At the DFT-LDA level, CoMoB (Pnma, #62) (compare: mixture) shows a volume in LDA of 9.76 Å³ per atom and a formation energy in LDA of -0.533 eV per atom. Experiment gives CoMoB (Pnma) a volume of 10.26 Å³/atom (diffraction).